{"formula": "Rb2TcBr6", "sg": "Fm-3m", "xc": "r2SCAN", "magnetic moment per atom [μB per atom]": 0.0}
{"formula": "PdAu", "sg": "R-3m", "case": "neutral Pd-on-Au antisite, 32-atom cell, Pd-rich", "xc": "LDA", "remark": "doubtful", "energy of formation [eV]": 0.0}
{"formula": "hexagonal close-packed Y", "case": "+1.5% biaxial strain parallel to (11-20)", "xc": "PBEsol", "density of electronic states g(E) within roughly 0.2 eV on either side of the Fermi level [states/eV per atom]": 2.006, "⟨vF⟩ [10⁵ m/s]": 2.509, "free-carrier plasma energy averaged over all directions [eV]": 3.995, "orientation-averaged ρλ product [10⁻¹⁶ Ω m²]": 10.11, "energy difference ΔE with respect to the unstrained lattice [meV/atom]": 3.848, "mean biaxial stress (tension positive) [GPa]": 1.307}
{"formula": "fluorite CdF2", "sg": "Fm-3m", "case": "on the lattice of CaF2", "xc": "PBEsol+D3", "minimum optical phonon frequency ω_min at the Γ point (imaginary modes negative) [cm^-1]": 205.2}
{"formula": "purple plague (AuAl2)", "sg": "Fm-3m", "case": "at p = 7.5 GPa", "xc": "PBEsol", "bulk resistivity at room temperature [micro-ohm cm]": 5, "experiment": "AuAl2 (face-centred cubic, Fm-3m) at ambient pressure: resistivity = 7.9 μΩ cm"}
{"formula": "MnNi2Pd3Ge3", "sg": "Amm2", "xc": "PBEsol", "density of electronic states g(E) within roughly 0.4 eV on either side of the Fermi level [states/eV per atom]": 0.387, "electron spin polarization in an energy window around EF [%]": -27.36, "maximum spin magnetic moment on a single atom [Bohr magnetons]": 3.568, "excess enthalpy over a mechanical mixture of P-62m MnPdGe and P-62m NiPdGe [meV/atom]": 14.68}
{"formula": "TaSbO5", "sg": "Pmc2_1", "xc": "PET-MAD-S 1.6 (machine-learned potential)", "modulus of rigidity (Hill average) [GPa]": 29.34, "E_Hill [GPa]": 69.60}
{"formula": "K3Au3P2", "sg": "R-3m", "xc": "r2SCAN, without spin-orbit coupling, averaged at 300 K", "direction-averaged hole mass [m0]": 0.76}
{"formula": "LiMnN", "sg": "P4/nmm", "xc": "r2SCAN+rVV10", "mass density [g/cm^3]": 4.17, "cohesive energy Ec [eV per atom]": 3.87}
{"formula": "InSnSbO6", "sg": "Cm", "xc": "a calculation of effective masses (r2SCAN on HSE06's structure, without spin-orbit coupling)", "direction-averaged hole mass [m0]": 4.87, "DOS effective mass of electrons mde [m0]": 0.27, "electron effective mass in the lightest direction [m0]": 0.24, "heaviest principal electron mass [m0]": 0.32, "interband spacing to the next-higher band at the electron band edge [eV]": 3.39, "DOS effective mass md* for holes [m0]": 10.49}
{"formula": "GdBiI5Br", "sg": "P-1", "xc": "r2SCAN+rVV10", "mass density [g/cm^3]": 5.35, "decomposition energy (negative if stable) [meV/atom]": 27, "cohesive energy Ec [eV per atom]": 3.06}
{"formula": "ordered Sn0.375Ge0.625", "sg": "Cm", "xc": "BLYP", "density of electronic states g(E) within roughly 0.2 eV on either side of the Fermi level [states/eV per atom]": 0.097}
{"formula": "Cu3Al", "sg": "Pm-3n", "xc": "PBEsol", "average volume per atom [Å^3/atom]": 12}
{"formula": "half-Heusler ScNiSb", "sg": "F-43m", "case": "(111) biaxial strain, ε∥ = +1%, ε⊥ = 0", "xc": "PBEsol", "energy difference ΔE with respect to the unstrained lattice [meV/atom]": 2.912, "mean biaxial stress (tension positive) [GPa]": 2.625}
{"formula": "MoRuN", "sg": "P4/nmm", "xc": "PET-OMat-S (machine-learned potential)", "average volume per atom [Å^3/atom]": 12}
{"formula": "graphite (C)", "sg": "P6_3/mmc", "case": "+2.4% biaxial strain parallel to (0001)", "xc": "rev-vdW-DF2", "average volume per atom [Å^3/atom]": 9, "experiment": "unstrained C (P63/mmc): volume = 8.82 Å³/atom (diffraction)"}
{"formula": "Zn(IO3)(NO3)", "sg": "P3", "xc": "HSE06", "calculated bandgap energy [eV]": 4.4}
{"formula": "wurtzite MgSe", "xc": "r2SCAN+rVV10", "mass density [g/cm^3]": 3.29, "decomposition energy (negative if stable) [meV/atom]": 19, "cohesive energy Ec [eV per atom]": 3.71, "experiment": "MgSe (phase not stated): cohesive energy = 662 kJ/mol, or 3.43 eV per atom (heats of formation); MgSe (rock salt, Fm-3m): density = 4.21 g/cm³"}
{"formula": "CdZnTi2O6", "sg": "R3", "case": "wavelength: 1550", "xc": "crystal optics for second-harmonic generation (r2SCAN's bands, shifted to HSE06's gap)", "walk-off angle ρ for the best phase-matched direction at 1550 nm [deg]": 3.4, "Δn at 1550 nm": 0.138, "shortest phase-matched second-harmonic wavelength [nm]": 383}
{"formula": "NaSrSb", "sg": "P4/nmm", "xc": "r2SCAN", "E_form [eV per atom]": -1.0}
{"formula": "BaPr4Pt5", "sg": "Cmcm", "xc": "r2SCAN+rVV10", "E_form [eV per atom]": -1.1}
{"formula": "K2BaNb2O7", "sg": "I4/mmm", "xc": "r2SCAN", "magnetic moment per atom [μB per atom]": 0.0}
{"formula": "Si2GeSn", "sg": "P-4m2", "case": "-2% biaxial strain in the (001) plane", "xc": "PBEsol", "ε⊥ (normal to the (001) plane) [%]": 1.615}
{"formula": "LiCuVO4", "sg": "Imma", "case": "ion: Li, by: vacancy", "xc": "the learned potential PET-OMat (on structures that it relaxed and DFT didn't)", "Li vacancy migration barrier from a machine-learned potential [eV]": 0.38, "MLIP migration energy for three-dimensional vacancy-mediated Li diffusion [eV]": 2.97}